In3NbS2 (P-3m1) by optB86b-vdW -> magnetic moment per atom 0.0 μ_B/atom
Pt11Bi (C2/m), (0 0 1)-oriented surface, differently terminated by r2SCAN+rVV10 -> surface formation energy 1.3 J/m²
UNiP (P63/mmc) by r2SCAN -> ρ_calc 10.57 g/cm^3, energy relative to the most stable decomposition products -41 meV per atom, cohesive energy per atom 5.50 eV/atom, density of states at the Fermi level 0.51 per eV per atom
MnFe2O4 (P-1) by r2SCAN+U -> magnetic moment per atom 0.6 μ_B/atom [observed: MnFe2O4 (spinel, Fd-3m): saturation moment per atom 0.657 μB]
Li2CaPd2 (I4/mmm), wavelength: 633, thickness: 10 by PBEsol, from the optical spectrum -> free-carrier plasma frequency ωp 4.44 eV
Li2Ca4Si2O9 (I-42m) by r2SCAN -> ε_elec from r2SCAN 3.02
KU2O6 (P4/nmm) by r2SCAN+U (remark: the magnetic order is undecided) -> magnetic moment per atom 0.1 μ_B/atom
NaIn2Pb (P4/mmm) by PBE -> volume per atom 28 Å3/atom
CdZnSe2 (P-4m2), -1% uniaxial strain along [001] by HSE06@PBE -> computed bandgap 1.7 eV [observed: unstrained CdZnSe2 (alloy, F-43m): band gap 2.1 eV (experimental value quoted from Adachi's 2009 compilation)]
full-Heusler ScPt2Sn by r2SCAN -> ρ_calc 12.98 g/cm^3, energy relative to the most stable decomposition products 97 meV per atom, cohesive energy per atom 5.59 eV/atom, density of states at the Fermi level 0.47 per eV per atom
TiVN3 (Cc) by HSE06 -> computed Eg (direct) 2.54 eV
Pb2SnIF5 (Cm) by r2SCAN+rVV10 -> static dielectric constant κ 38
Eu3(PO4)2 (R-3m) by r2SCAN+rVV10 -> ρ_calc 6.58 g/cm^3, cohesive energy per atom 6.01 eV/atom
NaLiS (P4/nmm), temperature: 300 by Boltzmann equation in PET-MAD (on a structure that the potential relaxed and DFT didn't) -> MLIP-BTE ⟨κ_lat⟩ at 300 K 3.90 W/(m·K), MLIP-BTE lattice thermal conductivity κL in the best-conducting direction at 300 K 4.10 W/(m·K), lattice thermal conductivity along the least conductive direction at 300 K (BTE, machine-learned potential) 3.60 W/(m·K), lattice thermal conductivity anisotropy ratio κ_max/κ_min at 300 K (BTE, machine-learned potential) 1.15, κL,avg (300 K, isotopically pure, BTE, MLIP) 4.00 W/(m·K), average phonon linewidth-to-frequency ratio at 300 K from the Boltzmann transport equation with a machine-learned interatomic potential 3.0 %
ZnCdTe2 (P-4m2) by PET-OMAD-S (machine-learned potential) -> GH 18.10 GPa, E_Hill 47.55 GPa, Γ-point frequency of the computational cell's topmost phonon branch 173.5 cm^-1, enthalpy of mixing ΔH_mix from the F-43m end members CdTe and ZnTe 10.37 meV per atom, νH 0.313, polycrystalline longitudinal sound velocity 3.389 km s⁻¹
InGaN2 (R3m), uniaxial strain ε = -0.5% along [0001] by PBEsol -> a 3.351 Å, c-axis lattice parameter 16.44 Å, ρ_calc 6.622 g/cm^3, mean nearest-neighbour distance 1.990 Å, shortest center-to-vertex distance in the N coordination polyhedron 1.918 Å, longest N bond length in the first coordination shell 2.157 Å